Calculations on matlockite-type ClFSr [P4/nmm] with r2SCAN meta-GGA yield a volume of 19.8 Å³ per atom. In the lab, it shows a volume of 19.74 Å³/atom (diffraction).
Calculations on LaNbO₆Ti [P2₁2₁2₁] with r2SCAN meta-GGA yield a volume of 12.6 Å³ per atom.
With DFT (PBEsol), we obtain for ZnTe [F-43m] a volume of 27.8 Å³ per atom. In experiments on it, the volume is 28.22 Å³/atom (diffraction).
With r2SCAN meta-GGA, we obtain for AcMgSi [P6₃/mmc] a volume of 27.5 Å³ per atom.
Calculations on HfS₄Sn [I-4] with PET-OMAD-S (machine-learned potential) yield a volume of 28.0 Å³ per atom.
With r2SCAN+rVV10, we obtain for H₃Na₃SSe₂ [P2₁/m] a volume of 18.1 Å³ per atom.
With r2SCAN+rVV10, we obtain for Br₆MgNiRb₂ [P-3m1] a volume of 28.7 Å³ per atom.
Calculations on Br₁₁Cs₇Mn₂ [C2/m] with r2SCAN+rVV10 yield a volume of 36.2 Å³ per atom.
With r2SCAN meta-GGA, we obtain for P₂Th [Pnma] a volume of 22.0 Å³ per atom.
Calculations on LiRh6GaH [F-43m] with r2SCAN meta-GGA yield a volume of 12.3 Å³ per atom.
With DFT (PBEsol), we obtain for Nb [Im-3m] (+0.75% biaxial strain in the (001) plane) a volume of 17.7 Å³ per atom. Measurements on unstrained Nb (Im-3m) find a volume of 18.56 Å³/atom (diffraction).
Calculations on AgBaP [P6₃/mmc] with r2SCAN meta-GGA yield a volume of 26.2 Å³ per atom. As measured, it has a volume of 25.76 Å³/atom (diffraction).
Calculations on SbCuS2 [P3m1] with r2SCAN meta-GGA yield a volume of 20.6 Å³ per atom. When SbCuS2 (Pnma) is measured, the volume is 20.70 Å³/atom (diffraction).
Calculations on AlCu₂Pt [Fm-3m] with PET-OMAD-S (machine-learned potential) yield a volume of 12.9 Å³ per atom.
Calculations on NaSn2As2 [P63/mmc] with r2SCAN+rVV10 yield a volume of 25.8 Å³ per atom. Measurements on NaSn2As2 (R-3m) find a volume of 25.55 Å³/atom (diffraction).
With r2SCAN+rVV10, we obtain for Rb3TaS4 [Pnma] a volume of 31.5 Å³ per atom.
With HSE06 hybrid DFT, we obtain for NaYTe2 [R-3m] a volume of 31.7 Å³ per atom.
Calculations on F₆NaSb [Fm-3m] (+3% uniaxial strain parallel to [111]) with r2SCAN meta-GGA yield a volume of 17.8 Å³ per atom. In the lab, unstrained F6NaSb (Fm-3m) shows a volume of 17.13 Å³/atom (diffraction).
Calculations on Al₈Cu₄Y [I4/mmm] with SevenNet-l3i5 (machine-learned potential) yield a volume of 15.3 Å³ per atom.
With r2SCAN meta-GGA, we obtain for NaSn [R-3] a volume of 29.5 Å³ per atom. As measured, NaSn (I41/acd) has a volume of 29.73 Å³/atom (diffraction).
Calculations on NH4NiCl3 [P63] with r2SCAN meta-GGA yield a volume of 13.9 Å³ per atom.
Calculations on half-Heusler CoNbSb [F-43m] with revTPSS yield a volume of 17.2 Å³ per atom.
With r2SCAN meta-GGA, we obtain for Ba₅Ge₃ [I4/mcm] a volume of 38.1 Å³ per atom. Experimentally, Ba5Ge3 (P4/ncc) has a volume of 37.54 Å³/atom (298 K, diffraction).
Calculations on Al₂AuRh [Fm-3m] with r2SCAN meta-GGA yield a volume of 14.5 Å³ per atom.
Calculations on WPtSi [F-43m] with r2SCAN meta-GGA yield a volume of 17.1 Å³ per atom.
With PBE+D3(BJ), we obtain for Cu2O [Pn-3m] (+1.5% uniaxial strain along [001]) a volume of 13.1 Å³ per atom. Experimentally, unstrained Cu2O (Pn-3m) has a volume of 12.97 Å³/atom (diffraction).
Calculations on Cd₃Cl₂Te₂ [I2₁3] with r2SCAN+D4 yield a volume of 29.0 Å³ per atom.
With r2SCAN meta-GGA, we obtain for Mn3NiZnGa [P3m1] a volume of 13.7 Å³ per atom.
Calculations on chalcopyrite CuInTe₂ with DFT (PBEsol) yield a volume of 29.6 Å³ per atom. When it is measured, the volume is 29.33 Å³/atom (diffraction).
With HSE06+D3, we obtain for Hg₂Li₂S₃ [I2₁3] a volume of 24.1 Å³ per atom.
Calculations on HgSnSr₂ [Fm-3m] with HSE06 hybrid DFT yield a volume of 33.1 Å³ per atom.
Calculations on CuY [Pm-3m] with DFT (PBEsol) yield a volume of 20.1 Å³ per atom.